First-principles data

crystal  space group  system  measured  method  result
Sr₈RhPdAu₂  P2/m  -  -  r2SCAN meta-GGA  Sr–Rh nearest-neighbor distance 2.96 Å; Sr–Pd nearest-neighbor distance 3.03 Å; Sr–Au nearest-neighbor distance 3.12 Å
Cu2HgSnS4  I-42m  Zn substituting for Hg, 1 in 4  undoped Cu2HgSnS4 (I-42m): band gap 0.83 eV (powder, UV/Vis/NIR diffuse reflectance)  HSE06 hybrid DFT  theoretical width of the largest electronic gap close to E_F 0.857 eV; theoretical HOMO-LUMO energy gap ΔE_HL 0.857 eV